DFT results

[DFT-r2SCAN] NbNi₂Al(110) surface (#123), t_film = 5.9 Å: average distance from each atom to its closest neighbor = 2.458 Å, film thickness t from the outermost nuclear positions = 4.209 Å, minimum distance between any two atoms = 2.343 Å
[r2SCAN+U] Fe₃(PO₄)₄ (#14): iron 3d density of states at the Fermi energy per eV per iron atom = 0.12, phosphorus 3p density of states at the Fermi energy per eV per phosphorus atom = 0.004, oxygen 2p density of states at the Fermi energy per eV per oxygen atom = 0.31
[DFT-r2SCAN] V₄InC₂P (#187): electronic DOS at the Fermi energy = 0.56 per eV per atom
[DFT-HSE06] Rb2CrCl4F2 (Fmmm): computed Eg (direct) = 1.85 eV
[DFT-r2SCAN] SrMg₂In₂ (#139): elastic tensor component C11 = 45.7 GPa, elastic tensor component C12 = 33.3 GPa, elastic tensor component C13 = 33.2 GPa, elastic tensor component C33 = 59.1 GPa, elastic tensor component C44 = 26.4 GPa, elastic tensor component C66 = 24.8 GPa
[DFT-r2SCAN] BaRh₂Ge₂(101) surface (#139), terminated by Ge over Rh: workfunction = 4.12 eV
[DFT-r2SCAN] LaCu₂Si₂ (#139): formation enthalpy = -0.61 eV per atom
[DFT-r2SCAN] Sr₂GaGe₃ (#8): elastic tensor component C46 = 0.0 GPa
[DFT-PBEsol] Cu₂AgZn (#6) (remark: without LO-TO splitting): ω_max(Γ) = 229 cm⁻¹
[r2SCAN+rVV10] lead tetrachloride (PbCl₄) (#15): main component Vzz of the EFG tensor at Pb = -2.47 ×10²¹ V/m², ηQ(Pb) = 0.27
[DFT-r2SCAN] Ca₅Y₃S₈ (#166): color coordinate L* = 26, a* coordinate in CIELAB color space = 28, CIELAB b* = -11, C* = 30
[B3LYP] La₄Cu₆MnS₁₀ (#2): computed Eg (direct) = 2.95 eV
[DFT-r2SCAN] Sc₃Al₃C₂O₅ (#194): strongest IR peak position = 618 cm⁻¹, maximum IR mode intensity = 6221 km/mol, sum of infrared (IR) band intensities = 17688 km/mol, largest ωLO among the polar modes = 813 cm⁻¹
[DFT-r2SCAN] iron tetraphosphide (FeP₄) (#20): NLO coefficient d_powder = 41.2 pm/V, max. d_SHG (all polarizations parallel) = 56.3 pm/V, Miller's delta = 0.010 pm/V
[DFT-PBEsol] Li₂SnGeSe₃S (#8), +1.6% (100) biaxial strain: minimum optical phonon frequency ω_min at the Γ point (imaginary modes negative) = 19.44 cm⁻¹, mean electronic dielectric constant ε∞ = 9.482, mean long-wavelength refractive index = 3.079
[MS0] Fe₃Ni (#123) (remark: doubtful): average electron speed at the Fermi level = 3.169 10⁵ m/s
[r2SCAN with spin–orbit coupling] Cu₂HgSiSe₄ (#121) (remark: The undoped crystal's own electrons and holes change the coefficient by 10 μV/K or more up to 10¹⁸ per cm³ at 300 K, up to 10¹⁹ at 600 K and up to 10²⁰ at 900 K, and the second set's often at heavier doping and lower temperature too. Those values, of which some even have their sign reversed, hang on the gap, and on giving electrons and holes the same relaxation time. r2SCAN usually makes a gap too narrow. HSE06 gives these bands a gap of 0.88 eV): S (undoped, 300 K) = -263 uV/K, S (undoped, 600 K) = -129 uV/K, S (undoped, 900 K) = -108 uV/K
[vdW-DF-cx] MgGa (#12), uniaxial strain ε = +0.8% along [001]: mean atomic volume = 19.7 Å³ per atom; vs experiment: unstrained MgGa (I41/a): volume = 19.16 Å³/atom (diffraction)
[DFT-r2SCAN] Ir₃In₆Te (#42): formation enthalpy = -0.30 eV per atom
[r2SCAN+rVV10] titanium nitride (100) [Fm3̄m] on a magnesium tetraboride (001) [Pnma] substrate: shortest nearest-neighbor distance across the interface = 2.28 Å, interface dipole = -1.88 eV
[DFT-r2SCAN] Sc5SeS5 (C2/m): magnetization M = 0.00 Bohr magnetons per atom
[DFT-r2SCAN] YCu₄In(100) surface (#216), terminated by half a layer of Y over 2 Cu: surface energy σ = 1.58 J m⁻²
[r2SCAN+rVV10] phosphorus (P) (#6): me* = 0.69 m0; vs experiment: P (black phosphorus, Cmce): electron mass = 0.33 m_e (single crystal, cyclotron mass, field perpendicular to ac plane, 10.4 meV, cyclotron resonance)
[r2SCAN+rVV10] C12H12NO2P (P21): main component Vzz of the EFG tensor at P = 2.34 ×10²¹ V/m², ηQ(P) = 0.62, main component Vzz of the EFG tensor at N = -11.8 ×10²¹ V/m², ηQ(N) = 0.98, absolute value of eQV_zz/h at the nitrogen nucleus = 5.85 MHz, max. NQR freq. (N) = 5.82 MHz
[DFT-r2SCAN] permingeatite (Cu₃SbSe₄): formation enthalpy = -0.23 eV per atom; vs experiment: formation enthalpy = -0.231 eV per atom (at 298 K, by electromotive force measurements)
[r2SCAN with HSE06's shift] amorphous Sb29Ge27Te36Se8 (remark: a learned potential made the glass): refractive index at a wavelength of 1550 nm = 5.063
[r2SCAN+U] CoInF5 (C2/c): elastic tensor component C44 = 33.8 GPa, elastic tensor component C55 = 64.9 GPa, elastic tensor component C66 = 20.0 GPa, elastic tensor component C15 = 65.5 GPa, elastic tensor component C25 = -25.9 GPa, elastic tensor component C35 = -18.4 GPa
[DFT-r2SCAN] BiHgF₅ (#15): average partial charge on bismuth by Bader partitioning = 2.26 e, average partial charge on mercury by Bader partitioning = 1.37 e, average partial charge on fluorine by Bader partitioning = -0.73 e
[DFT-r2SCAN] SrCaAs₂O₇ (#2): bulk elastic modulus = 66 GPa
[r2SCAN+rVV10] Ba₃Al₂Bi₄ (#15): mean atomic volume = 37.8 Å³ per atom
[a dielectric-dependent hybrid with spin–orbit coupling] KNb0.5Sb0.5O3/AgTaO3 on LSAT(001) (remark: this method failed a lab check: barrier for electrons): conduction band step from KNb₀.₅Sb₀.₅O₃ to AgTaO₃ = -0.800 eV
[DFT-r2SCAN] MgMnPt₂ (#123): average Bader volume per Mg atom = 5.0 Å3, average Bader volume per Mn atom = 10.9 Å3, average Bader volume per Pt atom = 22.4 Å3